Computed values

formula, space group, method, result, observed
Rb₂BeO₂, "C2/m, monoclinic", r2SCAN, gap slope with pressure 148 meV/GPa; theoretical gap slope with log volume -3.58 eV; theoretical least direct gap slope with log volume -3.88 eV; hydrostatic bulk modulus 24.3 GPa, -
ZnGaON, "Pmc2₁, orthorhombic", r2SCAN, gap slope with pressure 22.7 meV/GPa; theoretical gap slope with log volume -3.81 eV; theoretical least direct gap slope with log volume -3.81 eV; hydrostatic bulk modulus 168 GPa, -
TiCrFeAl, F-43m, r2SCAN, gap slope with pressure -13.5 meV/GPa; theoretical gap slope with log volume 1.93 eV; theoretical least direct gap slope with log volume 2.00 eV; log moment slope with log volume 1.19; hydrostatic bulk modulus 143 GPa, -
RuAs3, P-1, r2SCAN, gap slope with pressure 18.1 meV/GPa; theoretical gap slope with log volume -2.32 eV; theoretical least direct gap slope with log volume -2.85 eV; hydrostatic bulk modulus 128 GPa, -
BaMgGeS4, P21/m, r²SCAN+rVV10, gap slope with pressure 33.2 meV/GPa; theoretical gap slope with log volume -1.24 eV; theoretical least direct gap slope with log volume -1.61 eV; hydrostatic bulk modulus 37.4 GPa, -
Ba2TiMoO6, I4/mmm, r²SCAN+U, gap slope with pressure -12.7 meV/GPa; theoretical gap slope with log volume 2.24 eV; theoretical least direct gap slope with log volume 1.70 eV; log moment slope with log volume 0.45; hydrostatic bulk modulus 176 GPa, -
α-gallia, "R3̄c, rhombohedral", r2SCAN, gap slope with pressure 47.6 meV/GPa; theoretical gap slope with log volume -11.1 eV; theoretical least direct gap slope with log volume -11.8 eV; hydrostatic bulk modulus 234 GPa, "bulk modulus 220 GPa (powder, synchrotron X-ray diffraction in a diamond-anvil cell)"
Nb₂O₅ (niobia), "P2₁2₁2₁, orthorhombic", r2SCAN, gap slope with pressure 73.8 meV/GPa; theoretical gap slope with log volume -4.00 eV; theoretical least direct gap slope with log volume -4.34 eV; hydrostatic bulk modulus 54.3 GPa, -
C₉H₈ClCoN₃O₃, "Cc, monoclinic", r²SCAN+rVV10, gap slope with pressure -14.7 meV/GPa; theoretical gap slope with log volume 0.24 eV; theoretical least direct gap slope with log volume 0.22 eV; log moment slope with log volume -0.04; hydrostatic bulk modulus 16.5 GPa, -
Sc₂Se₃ (scandium sesquiselenide), "P3̄1c, trigonal", r2SCAN, gap slope with pressure -38.3 meV/GPa; theoretical gap slope with log volume 2.07 eV; theoretical least direct gap slope with log volume 2.19 eV; hydrostatic bulk modulus 54.2 GPa, -
CsB₉H₁₄ (cesium tetradecahydrononaborate), "P1̄, triclinic", r2SCAN, gap slope with pressure 75.6 meV/GPa; theoretical gap slope with log volume -0.60 eV; theoretical least direct gap slope with log volume -0.84 eV; hydrostatic bulk modulus 8.0 GPa, -
Na₂MnGe₂Se₆, "I4/mcm, tetragonal", r²SCAN+rVV10, gap slope with pressure -50.2 meV/GPa; theoretical gap slope with log volume 1.03 eV; theoretical least direct gap slope with log volume 0.90 eV; log moment slope with log volume 0.05; hydrostatic bulk modulus 20.6 GPa, -
Mn(BH₄)₂ (manganese(II) borohydride), "I4₁/acd, tetragonal", r2SCAN, gap slope with pressure -92.4 meV/GPa; theoretical gap slope with log volume 2.75 eV; theoretical least direct gap slope with log volume 2.75 eV; log moment slope with log volume 0.07; hydrostatic bulk modulus 29.8 GPa, -
C₇H₂BrF₄NO, "P1̄, triclinic", r²SCAN+rVV10, gap slope with pressure -128 meV/GPa; theoretical gap slope with log volume 1.89 eV; theoretical least direct gap slope with log volume 0.87 eV; hydrostatic bulk modulus 14.8 GPa, -
Lu₂Cu(SO₄)₂(TeO₃)₂, "P1̄, triclinic", r2SCAN, gap slope with pressure -17.4 meV/GPa; theoretical gap slope with log volume 0.81 eV; theoretical least direct gap slope with log volume 0.82 eV; log moment slope with log volume -0.09; hydrostatic bulk modulus 46.4 GPa, -
CsZrPS₅, "P1̄, triclinic", r²SCAN+rVV10, gap slope with pressure -156 meV/GPa; theoretical gap slope with log volume 1.55 eV; theoretical least direct gap slope with log volume 1.58 eV; hydrostatic bulk modulus 9.9 GPa, -
MoO₂F₂ (molybdenum dioxydifluoride), "Pmc2₁, orthorhombic", r²SCAN+rVV10, gap slope with pressure -87.6 meV/GPa; theoretical gap slope with log volume 1.02 eV; theoretical least direct gap slope with log volume 1.14 eV; hydrostatic bulk modulus 11.6 GPa, -
Na₃RhCl₆ (trisodium hexachlororhodate), "P3̄1c, trigonal", r2SCAN, gap slope with pressure 0.4 meV/GPa; theoretical gap slope with log volume -0.01 eV; theoretical least direct gap slope with log volume -0.04 eV; hydrostatic bulk modulus 22.9 GPa, -
BaCoSiO4, P63, r²SCAN+U, gap slope with pressure 37.5 meV/GPa; theoretical gap slope with log volume -2.86 eV; theoretical least direct gap slope with log volume -2.91 eV; log moment slope with log volume 0.03; hydrostatic bulk modulus 76.1 GPa, -
YTiTaO₆ (yttrium titanium tantalum oxide), "P3̄1c, trigonal", r2SCAN, gap slope with pressure 13.1 meV/GPa; theoretical gap slope with log volume -2.10 eV; theoretical least direct gap slope with log volume -2.28 eV; hydrostatic bulk modulus 160 GPa, -
CoTa₂S₆, "C2/m, monoclinic", r²SCAN+rVV10, gap slope with pressure -17.9 meV/GPa; theoretical gap slope with log volume 0.57 eV; theoretical least direct gap slope with log volume 0.54 eV; log moment slope with log volume 0.08; hydrostatic bulk modulus 32.0 GPa, -
V₂O₃(OH)₂, "C2/m, monoclinic", r²SCAN+U+rVV10, gap slope with pressure -22.5 meV/GPa; theoretical gap slope with log volume 1.48 eV; theoretical least direct gap slope with log volume 1.07 eV; log moment slope with log volume 0.16; hydrostatic bulk modulus 65.6 GPa, -
C₁₂H₂₀N₁₀O₆Zn, "P1̄, triclinic", r²SCAN+rVV10, gap slope with pressure -73.7 meV/GPa; theoretical gap slope with log volume 1.13 eV; hydrostatic bulk modulus 15.3 GPa, -
Sr₂SiTe₂S₂, "P2₁/m, monoclinic", r²SCAN+rVV10, gap slope with pressure -110 meV/GPa; theoretical gap slope with log volume 4.05 eV; theoretical least direct gap slope with log volume 2.43 eV; hydrostatic bulk modulus 36.7 GPa, -